Simulation summary

[r2SCAN] Fe₃Ca₂O₇ (P-1): theoretical density = 4.68 g/cm3, energy above the convex hull of competing phases = 53 meV/atom, E_coh = 5.33 eV atom⁻¹
[HSE06] AlBaRbF₆ (F-43m): calculated minimum direct band gap = 9.68 eV, theoretical density = 4.32 g/cm3, energy above the convex hull of competing phases = 12 meV/atom
[r2SCAN+rVV10] SnCsSb (P6₃mc): calculated Kane energy at the minimum direct band gap = 1.40 eV, calculated energy of the absorption threshold above the fundamental gap = 0.28 eV
[PBE] TmPt2Al (R-3m): theoretical density = 13.64 g/cm3, density of states at the Fermi level = 0.31 per eV per atom
[r2SCAN] MnNaSb (P4/nmm): theoretical density = 4.47 g/cm3, energy above the convex hull of competing phases = -152 meV/atom, E_coh = 2.80 eV atom⁻¹ [expt.: density 4.39 g/cm³ (Cu2Sb type, measured density)]
[mBJ] MgS (P63mc): calculated energy gap = 5.09 eV
[PBEsol] InAg (P-3m1): lowest zone-centre optic mode frequency (negative when imaginary) = 35.39 cm⁻¹
[r2SCAN] OsUKO₆ (P4/nmm): theoretical density = 7.18 g/cm3, E_coh = 5.75 eV atom⁻¹
[HSE06@PBE] Ge₂Si(001) (Cmcm), H-passivated thin film, t = 13.1 Å: calculated energy gap = 0.91 eV
[phonons alone in r2SCAN, at 300 K] YCaH₄ (P4/mmm): mean free path of conduction electrons at 300 K with the r2SCAN meta-GGA = 6.8 nm
[PBEsol] Ga₂In₃As₅ (Imm2): E_form = -0.23 eV atom⁻¹
[r2SCAN+U] Cr₂Ga₃Bi₃O₁₂ (Ia-3d): theoretical density = 7.63 g/cm3, energy above the convex hull of competing phases = 21 meV/atom
[PBEsol] Ti₃ZrAs₂ (I4/mmm): calculated energy gap = 0.00 eV
[PBE] Be5B2 (I41/amd): volume per atom = 7.3 Å^3/atom
[PBEsol] lead titanium oxide (PbTiO₃) (P4mm), biaxially strained by +2.25% in the (001) plane (remark: doubtful): lowest zone-centre optic mode frequency (negative when imaginary) = -51.49 cm⁻¹
[r2SCAN] NiPrTeO₆ (C2) (remark: 4f moments left out): magnetic moment per atom = 0.00 μB/atom
[LDA] kotulskite (PdTe) (P63/mmc): volume per atom = 20.6 Å^3/atom [expt.: volume 21.17 Å³/atom (diffraction)]
[PBEsol] PtReW (P-6m2), wavelength: 633, thickness: 10: ⟨σ_abs⟩/V over the 700–1350 nm band for a small sphere in H₂O = 3.3 μm² per μm³, mean imaginary relative permittivity ε″ due to interband transitions in the 800–2500 nm range = 58.4
[r2SCAN] K5TlO4 (Pmmn): E_form = -1.24 eV atom⁻¹
[WC] cubic cadmium(II) fluoride, using the CaF₂ cell parameters: calculated direct gap Eg,dir = 3.438 eV [expt.: unstrained CdF2 (Fm-3m): smallest direct gap 8.4 eV]
[r2SCAN] Ca11N8 (P-1): maximum magnetic moment on an individual atom = 0.53 μ_B, saturation magnetisation μ_0M_s = 0.00 T
[r2SCAN] MnThC₂ (Amm2): energy above the convex hull of competing phases = 18 meV/atom, density of states at the Fermi level = 0.12 per eV per atom
[PBEsol] Li₅K₃S₄ (P-43m): largest normal-mode wavenumber at the simulation cell's Brillouin-zone center = 334.2 cm⁻¹
[PBE] Ru₂YSi₂ (I4/mmm): volume per atom = 16.7 Å^3/atom
[r2SCAN+rVV10] Al2PAs (P-4m2): volume per atom = 21.5 Å^3/atom
[r2SCAN] Cu2PdWSe4 (P-42m): theoretical density = 6.65 g/cm3, energy above the convex hull of competing phases = 9 meV/atom, E_coh = 4.13 eV atom⁻¹
[optB88-vdW] GeSiC2 (R3m): volume per atom = 12.0 Å^3/atom
[r2SCAN] La2YP2 (I4mm): calculated energy gap = 0.00 eV
[r2SCAN] CaSrGe (Pnma): bulk modulus = 36 GPa
[r2SCAN] Lu10Mn12CuC18 (Cm): volume per atom = 12.1 Å^3/atom
[r2SCAN+rVV10] AuNa₃K₂O₄ (C2/m): calculated energy gap = 2.18 eV
[rev-vdW-DF2] AlScSe₃ (C2/m): theoretical density = 4.12 g/cm3, energy above the convex hull of competing phases = 37 meV/atom